crystal  symmetry  method  volume per atom [Å^3/atom]  experimental value
delafossite AgInO2  R-3m  optB88-vdW  15  volume 14.63 Å³/atom (diffraction)